At the DFT-r2SCAN level, LaBiO3 (R-3, #148) shows a B of 46.1 GPa.
According to r2SCAN+rVV10, SnIrS4 (P2/m, #10) has a V/N of 20 Å³/atom.
According to DFT-r2SCAN, SmHO (F-43m) has a K_0 of 127 GPa.
According to AM05, body-centered cubic Mo ([001] axis strained uniaxially by -2.4%) has a V/N of 15 Å³/atom. Experimentally, unstrained Mo (Im-3m) has a volume of 15.57 Å³/atom (diffraction).
At the PBEsol0+SOC level, CdHg2ZnS4 (I-42m, #121) shows a lowest zone-centre optic mode frequency (negative when imaginary) of 37.18 1/cm.
At the DFT-r2SCAN level, the (105) surface of Sm5Ir2Tl (I4/mcm, #140) shows a surface formation energy of 1.0 J/m^2.
At the r2SCAN+rVV10, against HSE06's band edges level, interstitial H in Li2ZnSnTe4 (I-4) shows an E_C − E_D of 0.61 eV, an acceptor level above the VBM of 1.18 eV, a deepest defect level measured from the nearest band edge of 0.61 eV and an E_f(H_i⁺, E_F = E_VBM) of 0.84 eV.
At the DFT-r2SCAN level, Ba2RhZn2 (C2/m) shows a Rh–Zn nearest-neighbor distance of 2.47 Å and a Ba–Rh nearest-neighbor distance of 3.25 Å.
At the DFT-r2SCAN level, Li2TlInI4 (P2/m, #10) shows a lowest zone-centre optic mode frequency (negative when imaginary) of 27.16 1/cm, a relative permittivity ε_r (electronic contribution, averaged over directions) of 4.893 and a static refractive index n(0) averaged over directions of 2.212.
According to r2SCAN + SOC, hole carriers in Hf(SeO3)2 (P21/c, #14) has a Seebeck coefficient α for a doping density of 1e+18/cm³ at 900 K of 841 μV K⁻¹, a Seebeck coefficient α for a doping density of 1e+19/cm³ at 900 K of 643 μV K⁻¹, a Seebeck coefficient α for a doping density of 1e+20/cm³ at 900 K of 445 μV K⁻¹ and a Seebeck coefficient α for a doping density of 1e+21/cm³ at 900 K of 248 μV K⁻¹.
According to r2SCAN+U, the (01-12) surface of GaCr(BO3)2 (R-3, #148) (half a plane of B2O2 termination above 2 O) has a displacement of surface boron atoms away from the middle of the slab of -0.56 Å and a displacement of surface oxygen atoms away from the middle of the slab of -0.17 Å.
According to r2SCAN+rVV10, CsCeCoSe3 (Cmcm) has a largest sphere-integrated spin magnetic moment of 2.28 μB and a relative energy of the lowest-lying non-altermagnetic spin structure (lowest altermagnet taken as zero) of -25 meV per magnetic atom.